First-principles data

According to r2SCAN, Sr2Al7 [No. 164] has a resistivity times mean free path along worst axis of 35.2 ×10⁻¹⁶ Ω m². According to r2SCAN, Sr6Au3N [No. 14] has a nearest neighbours (Sr–N) of 2.60 Å and a nearest neighbours (Sr–Au) of 3.09 Å. According to PBEsol, quaternary Heusler MnCoNiSn has a density of states within about 0.2 eV of the Fermi level of 0.870 states/eV per atom, a mean Fermi velocity of 3.218 10⁵ m/s, a spin polarisation near the Fermi level of -46.21 % and a largest spin moment on one atom of 3.399 μB. According to HSE06, Cl on O's site next to Cl on O's site in Cu2O [Pn-3m] (remark: the host may rearrange around Cl_O(-1)) has a binding energy (positive if they attract) (Fermi level at the conduction band's bottom) of 0.75 eV. At the r2SCAN+rVV10 level, C26H30Cl2F2N4O2Pd [No. 2] shows a quadrupole coupling size (Cl) of 38.3 MHz, a highest NQR line (Cl) of 19.4 MHz, a field gradient Vzz (F) of 27.1 ×10²¹ V/m² and a field gradient's asymmetry (F) of 0.23. At the r2SCAN+U level, Cu4SiO6 [No. 122] shows a density of 5.22 g/cm³ and an energy above competing phases of 69 meV/atom. At the HSE06+BSE level, MgSnF6 [C2/m] shows a binding energy of the lowest direct exciton of 2.559 eV, an energy of the lowest bright exciton of 5.577 eV and a refractive index at 589 nm with excitons of 1.459. According to r2SCAN, Ca4Pd3Zn [No. 25] has a mean Bader charge (Ca) of 1.34 e, a mean Bader charge (Pd) of -1.50 e and a mean Bader charge (Zn) of -0.84 e. According to r2SCAN, TlMnAs3S6 [No. 159] has a mean spins with what they induce (Mn) of 4.95 μB. At the r2SCAN level, LaCdTl [P63/mmc] shows a plasma frequency of 3.04 eV, a rms Fermi velocity of 4.45 ×10⁵ m/s, a resistivity times mean free path of 25.6 ×10⁻¹⁶ Ω m², a lowest plasma frequency of 2.95 eV, a highest plasma frequency of 3.22 eV and a resistivity times mean free path along best axis of 21.4 ×10⁻¹⁶ Ω m². According to PBEsol+D3, carbon ditelluride (CTe2) [No. 136] has a computed band gap of 0.3 eV. According to r2SCAN, the (001) facet of thorium nitride bromide (ThNBr) [No. 129] has a surface ionization energy of 6.2 eV. According to HSE06 + spin-orbit coupling, Ag2MgSiTe4 [I-42m] has a undoped conductivity over relaxation time (600 K) of 1.7e-05 ×10¹⁸ per Ω m s and a undoped conductivity over relaxation time (900 K) of 0.0020 ×10¹⁸ per Ω m s. According to r2SCAN, TmPtSn [P-62m] has a states at Fermi level with spin-orbit coupling of 0.29 per eV per atom. According to r2SCAN, dysprosium aluminum borate (DyAl3(BO3)4) [No. 155] (temp. 600 K) has a frequency below which heat is carried in 100 nm grains (50%) of 142 cm-1 and a frequency below which heat is carried in 100 nm grains (90%) of 383 cm-1. At the r2SCAN level, Ta3As [No. 15] shows a volume of 17 Å³/atom. In the lab, it shows a volume of 17.00 Å³/atom (diffraction). At the r2SCAN level, Zr6AgIn5 [No. 65] shows an interband ε2 (3 eV) of 16 and an interband ε2 (5 eV) of 11. At the PBEsol+DMFT at 600 K with a fixed double counting, paramagnetic level, Fe6GaAl5 [No. 65] shows a paramagnet's gap by DMFT of 0.0 eV, a largest instantaneous local moment along one axis by DMFT of 2.17 μB and a paramagnet's largest lasting local moment along one axis by DMFT of 1.59 μB. At the r2SCAN level, Co2CrAl [No. 123] shows a magnetisation of 0.82 T and a spin polarisation at Fermi level of 83 %. Experiment gives Co2CrAl (Fm-3m) a saturation moment per atom of 0.388 μB. According to HSE06, B3As2Sb [P-4m2] (on the lattice of B3P2Sb) has a lowest optical phonon at the zone centre (negative if imaginary) of 99.72 cm⁻¹. According to HSE06 + spin-orbit coupling, mobile holes (h⁺) in KSrAsO4·8H2O [No. 109] (remark: The holes are so heavy that they may hop rather than move in bands, which the calculation assumes) has a Seebeck coefficient at 300 K (doping 1e+18 per cm³) of 746 μV/K, a Seebeck coefficient at 300 K (doping 1e+19 per cm³) of 548 μV/K, a Seebeck coefficient at 300 K (doping 1e+20 per cm³) of 350 μV/K and a Seebeck coefficient at 300 K (doping 1e+21 per cm³) of 156 μV/K. According to r2SCAN+rVV10, Y8GaGe3Te4 [R-3m] has a states at the Fermi level of 0.40 per eV per atom. At the r2SCAN level, Mg3Zn2Ga [No. 123] shows a bulk modulus of 56 GPa. At the r2SCAN level, Zn2HgTe3 [No. 24] shows a lattice constant a of 4.448 Å, a lattice constant b of 7.528 Å, a lattice constant c of 19.87 Å, a density of 7.130 g/cm³ and a mean distance to the nearest neighbour of 2.721 Å.